Calculated properties

PBEsol+DMFT predicts that La2Ir3NiP4 (space group P-4m2) (+3.6% shear strain between [110] and [001]) (remark: doubtful: the cells may differ in a second way, such as a distortion that only some of them made, so their differences needn't come from the stated change) has a Sommerfeld coefficient γ of 13.12 mJ/(mol K²).
PBEsol+DMFT predicts that ZrW2Cr2MoN6 (space group P312) has a Sommerfeld coefficient γ of 22.73 mJ/(mol K²).
PBEsol+DMFT gives MoPt4 (space group R-3m) a Sommerfeld coefficient γ of 12.110 mJ/(mol K²).
PBEsol+DMFT gives Ni$_2$B (space group P6$_3$/mmc) a Sommerfeld coefficient γ of 5.136 mJ/(mol K²).
PBEsol+DMFT gives CrGa (space group Cmcm) a Sommerfeld coefficient γ of 16.920 mJ/(mol K²).
PBEsol+DMFT gives Zr$_4$MnPdP$_2$ (space group Pm) a Sommerfeld coefficient γ of 51.520 mJ/(mol K²).
In the lab, FeGe (P213) shows a Sommerfeld coefficient of 10.6 mJ/(mol K²) (at low temperatures, from the heat capacity, on single crystals). PBEsol+DMFT gives FeGe (space group Pm$\bar{3}$m) a Sommerfeld coefficient γ of 1.180 mJ/(mol K²).
PBEsol+DMFT predicts that V$_8$Hg (space group I4/mmm) has a Sommerfeld coefficient γ of 32.238 mJ/(mol K²).
PBEsol+DMFT gives δ1-MoN a Sommerfeld coefficient γ of 3.002 mJ/(mol K²).
PBEsol+DMFT predicts that La$_2$CoNiCu$_2$Si$_4$ (space group P4mm) has a Sommerfeld coefficient γ of 11.37 mJ/(mol K²).
PBEsol+DMFT gives the (110) surface of NbRhSb (space group F-43m) (10.9 Å film) a Sommerfeld coefficient γ of 9.072 mJ/(mol K²).
PBEsol+DMFT gives the HfNiP(11$\bar{2}$0) surface (space group P6$_3$/mmc) (film 3.7 angstroms in thickness) a Sommerfeld coefficient γ of 6.756 mJ/(mol K²).
PBEsol+DMFT predicts that 1T-VSe2 (space group P-3m1) (+2% uniaxial strain along [0001], other dimensions held) has a Sommerfeld coefficient γ of 12.072 mJ/(mol K²).
PBEsol+DMFT predicts that HfMoW2Si4 (space group Pmmm) has a Sommerfeld coefficient γ of 11.504 mJ/(mol K²).
PBEsol+DMFT gives VSnS2Se2 (space group P-3m1) (+2% biaxial strain in the (0001) plane) a Sommerfeld coefficient γ of 35.982 mJ/(mol K²).
PBEsol+DMFT gives the Co$_2$NiAg(110) surface (space group P4mm) (film 3.7 angstroms in thickness) a Sommerfeld coefficient γ of 178.80 mJ/(mol K²).
PBEsol+DMFT gives Ti$_3$Sn (space group Pm$\bar{3}$m) (-0.5% axial strain in the [111] direction) a Sommerfeld coefficient γ of 16.992 mJ/(mol K²).
PBEsol+DMFT predicts that LiCa$_2$RuO$_6$ (space group I4/m) (+1.6% axial strain in the [110] direction) has a Sommerfeld coefficient γ of 21.33 mJ/(mol K²).
PBEsol+DMFT gives Fe$_3$MnB$_2$ (space group Fmm2) a Sommerfeld coefficient γ of 86.52 mJ/(mol K²).
PBEsol+DMFT predicts that Pt$_2$NiCu$_4$ (space group C2/m) has a Sommerfeld coefficient γ of 13.006 mJ/(mol K²).
PBEsol+DMFT gives Hf$_4$TiAl$_3$ (space group Fmmm) a Sommerfeld coefficient γ of 27.664 mJ/(mol K²).
PBEsol+DMFT predicts that VSb3Rh12 (space group Im-3m) has a Sommerfeld coefficient γ of 21.39 mJ/(mol K²).
PBEsol+DMFT predicts that Fe$_3$CoB$_4$ (space group Cm) has a Sommerfeld coefficient γ of 42.744 mJ/(mol K²).
PBEsol+DMFT gives Ti2Ta2N3 (space group I4/mmm) a Sommerfeld coefficient γ of 9.212 mJ/(mol K²).
PBEsol+DMFT predicts that D022 VPt$_3$ (space group I4/mmm) (+3% equibiaxial strain in (100)) has a Sommerfeld coefficient γ of 16.684 mJ/(mol K²).
Experimentally, RuO2 (P42/mnm) has a Sommerfeld coefficient of 5.13 mJ/(mol K²) (from 1.1 to 10 K, from the heat capacity, on a single crystal). PBEsol+DMFT predicts that RuO$_2$ (space group P4$_2$/mnm) has a Sommerfeld coefficient γ of 13.977 mJ/(mol K²).
PBEsol+DMFT gives RuNiCu$_5$Al (space group Pmm2) a Sommerfeld coefficient γ of 20.880 mJ/(mol K²).
PBEsol+DMFT predicts that Ni2H (space group P-3m1) has a Sommerfeld coefficient γ of 17.661 mJ/(mol K²).
PBEsol+DMFT predicts that CuFeBi (space group P4/nmm) (-0.8% axial strain in the [001] direction) has a Sommerfeld coefficient γ of 78.39 mJ/(mol K²).
PBEsol+DMFT gives Ti$_4$MnCu (space group P4/mmm) a Sommerfeld coefficient γ of 27.840 mJ/(mol K²).
PBEsol+DMFT gives NbW3Co8 (space group P-4m2) a Sommerfeld coefficient γ of 73.86 mJ/(mol K²).
PBEsol+DMFT predicts that the PdAu(100) surface (space group Pmma) (film 4.7 angstroms in thickness) has a Sommerfeld coefficient γ of 2.928 mJ/(mol K²).